Simulation summary

| Formula | Symmetry | System | Method | Remark | Result | lab value |
|---|---|---|---|---|---|---|
| N2 Pd1 Se1 | Cmcm | - | r²SCAN+rVV10 | elastically unstable | single-crystal elastic constant C44 1.1 GPa; single-crystal elastic constant C55 27.0 GPa; single-crystal elastic constant C66 -2.9 GPa | - |
| Sc1 Se1 Zr2 | Cmcm | - | r²SCAN | - | ρλ along the worst axis 131 ×10⁻¹⁶ Ω m² | - |
| Ge1 Mo1 Si1 | P4/nmm | - | r²SCAN | - | N_4d(EF) of Mo in states/(eV·Mo atom) 0.27; N_4s(EF) of Ge in states/(eV·Ge atom) 0.004; N_4p(EF) of Ge in states/(eV·Ge atom) 0.041; N_3p(EF) of Si in states/(eV·Si atom) 0.026 | - |
| Pmn21 Te2SO7(010) on P63mc CdSe(10-10) | - | - | r²SCAN+rVV10 with HSE06 band edges | - | ΔEv (Te₂SO₇ relative to CdSe) -3.07 eV; ΔEc (Te₂SO₇ relative to CdSe) 0.301 eV | - |
| Ga1 Pd4 Sc2 Si1 | Amm2 | - | r²SCAN | - | single-crystal elastic constant C11 280 GPa; single-crystal elastic constant C12 113 GPa; single-crystal elastic constant C13 78.4 GPa; single-crystal elastic constant C22 164 GPa; single-crystal elastic constant C23 134 GPa; single-crystal elastic constant C33 203 GPa | - |
| ordered Rb₀.₅Li₀.₅F(010) surface | C2/c | outermost layer 2 Li, subsurface F, from the bulk band edges | HSE06 | - | surface electron affinity -0.37 eV | - |
| In2 Pd1 | I4/mcm | - | WC | doubtful | density of states N(E) averaged over approximately EF ± 0.2 eV 0.376 states/eV per atom | - |
| PtV2Te6 | - | neutral Pt-on-V antisite in a sheet, 27-atom cell, from the pure elements | PBEsol | - | formation energy E_f 0.00 eV | - |
| Cr2 Ni9 Zn1 | P4/mmm | - | r²SCAN + spin-orbit coupling | - | anisotropy constant K 0.35 MJ/m³; anisotropy energy E_ani 0.096 meV per magnetic atom; μ₀H_a 3.7 T; dimensionless magnetic hardness (κ) 2.80; theoretical maximum energy product 11 kJ/m³; magnetic polarization J (spin only) 0.24 T | - |
| Ba2 Li3 N4 Nb1 | C2/c | - | r²SCAN | - | phonon free energy at 50 K 60 meV/atom; phonon free energy at 100 K 57 meV/atom; phonon free energy at 200 K 45 meV/atom; phonon free energy at 298 K 24 meV/atom; phonon free energy at 600 K -76 meV/atom; phonon free energy at 1000 K -264 meV/atom | - |
| melt-quenched amorphous tin zinc indium oxide (Sn₀.₃₈Zn₀.₃₂In₀.₃O₁.₅₃) | - | - | r²SCAN+rVV10 | a learned potential made the glass | density 6.484 g/cc; E-modulus 113.166 GPa; mean number of nearest neighbours around a cation 5.370; average distance between bonded atoms 2.079 Å; formation energy per atom -1.722 eV/atom | - |
| C₁₈H₁₄FN₃O₂S₂ | P-1 | - | r²SCAN+rVV10 | - | distance between the nearest carbon and hydrogen atoms 1.08 Å; distance between the nearest carbon and oxygen atoms 1.22 Å; distance between the nearest carbon and nitrogen atoms 1.31 Å; distance between the nearest carbon and fluorine atoms 1.35 Å; shortest C–C bond length 1.38 Å; distance between the nearest carbon and sulfur atoms 1.73 Å | - |
| Cu1 O4 Sn3 | Amm2 | ultrathin sheet, 1L | HSE06 | - | theoretical Eg 0.00 eV | - |
| In1 Y1 | Pnma | - | r²SCAN | - | ΔEf -0.58 eV/atom | - |
| Ca3 Rh2 Sr2 | C2/m | - | r²SCAN | - | ε′(633 nm) -2.6; dielectric loss factor ε″ at 633 nm wavelength 14 | - |
| Al3 Ca4 Mg1 | Pbcm | - | r²SCAN | - | single-crystal elastic constant C44 26.8 GPa; single-crystal elastic constant C55 20.9 GPa; single-crystal elastic constant C66 36.2 GPa | - |
| O4 Si1 Tl1 Y1 | Pnma | - | HSE06 | - | theoretical min. direct gap 3.97 eV; theoretical E_gap with SO coupling 3.68 eV | - |
| Cu1 Ni1 Sr1 | P-6m2 | - | r²SCAN | - | reflectivity at 450 nm 53 %; reflectivity at 550 nm 49 %; reflectivity at 633 nm 48 %; reflectivity at 650 nm 49 % | - |
| Bi2 Sn1 Te4 | R-3m | - | r²SCAN+rVV10 | - | tellurium 5s occupation number per atom 1.8; VBM-referenced center of mass of the occupied Te 5s partial DOS -10.99 eV; tellurium 5p occupation number per atom 4.3; VBM-referenced center of mass of the occupied Te 5p partial DOS -2.49 eV | - |
| S4 Sn3 Sr1 | Pm | - | r²SCAN+rVV10 | - | atomic volume 24.9 Å3/atom | - |
| Ba2DySbO6 | Fm-3m | - | HSE06 | 4f levels left out | theoretical Eg 5.64 eV | band gap = 4.52 eV (UV-Vis reflectance) |
| Co1 Fe1 Sc1 Si2 | I-4m2 | - | r²SCAN | - | reflectivity at 450 nm 41 %; reflectivity at 550 nm 41 %; reflectivity at 633 nm 45 %; reflectivity at 650 nm 47 % | - |
| Pb(001) on Al₂O₃(100) (β-gallia type) | - | - | r²SCAN+rVV10 with HSE06 band edges | - | electron Schottky barrier 2.55 eV | - |
| As1 Ba1 F1 | Cmcm | - | r²SCAN+rVV10 | - | maximum phonon frequency 278 cm-1; average phonon frequency ⟨ω⟩ 148 cm-1; Debye temperature ΘD based on the mean phonon frequency ⟨ω⟩ 284 K; widest phononic band gap 0 cm-1; ZPE 27.5 meV/atom; specific heat capacity at constant volume cV (T = 298 K) 0.307 J/(g K) | - |
| Cu1 F5 Fe1 | P-1 | - | r²SCAN+U | - | single-crystal elastic constant C44 62.3 GPa; single-crystal elastic constant C55 35.3 GPa; single-crystal elastic constant C66 27.8 GPa; single-crystal elastic constant C14 15.7 GPa; single-crystal elastic constant C15 -17.8 GPa; single-crystal elastic constant C16 -10.8 GPa | - |
| F4 Ge2 O1 | Cc | - | r²SCAN | signs depend on the cell's orientation | d31 (SHG) -1.01 pm/V; d12 (SHG) -0.71 pm/V; d11 (SHG) 0.35 pm/V; d33 (SHG) 0.33 pm/V; d13 (SHG) 0.11 pm/V; d32 (SHG) 0.10 pm/V | - |
| Al1 Co2 Dy6 | Immm | - | r²SCAN | metallic, and in good metals electrons carry most of the heat | Pugh's ratio B/G 1.83; vl 3.33 km s⁻¹; transverse acoustic velocity 1.87 km s⁻¹; average acoustic velocity 2.09 km s⁻¹; θD 215 K; minimum lattice thermal conductivity κ_min 0.47 W/(m K) | - |
| elpasolite-type (NH₄)₂NaInF₆ | - | - | HSE06 | - | theoretical min. direct gap 7.64 eV; theoretical E_gap with SO coupling 7.57 eV | - |
| Ge4 In1 La2 Pd3 | P-4m2 | - | r²SCAN | - | N_5d(EF) of La in states/(eV·La atom) 0.41; N_4f(EF) of La in states/(eV·La atom) 0.092; N_4d(EF) of Pd in states/(eV·Pd atom) 0.21; N_5s(EF) of In in states/(eV·In atom) 0.020; N_5p(EF) of In in states/(eV·In atom) 0.12; N_4s(EF) of Ge in states/(eV·Ge atom) 0.050 | - |
| amorphous Ge34Se50Te16 | - | - | r²SCAN+rVV10 | a learned potential made the glass; this method failed its lab check; its conductivities tend to be low | Allen–Feldman thermal conductivity κAF at 300 K 0.147 W/(m K); α(300 K) 0.116 mm²/s | - |
| CsVPS5 | P-1 | - | r²SCAN+rVV10 | - | electron effective mass for density of states calculations 5.6 m_e; electron effective density of states (Nc) at 300 K 3.3e+20 cm^-3; energy separation to the next conduction band of the same spin 0.24 eV; energy distance to the bottom of the conduction band of opposite spin 0.76 eV; hole effective mass mh* 3.1 m_e; mh* (DOS) 3.1 m_e | - |
| Ge1 In2 N4 Zn1 | I-42m | - | r²SCAN | - | Zn-projected ⟨ωph⟩ 168 cm-1; In-projected ⟨ωph⟩ 165 cm-1; Ge-projected ⟨ωph⟩ 268 cm-1; N-projected ⟨ωph⟩ 547 cm-1 | - |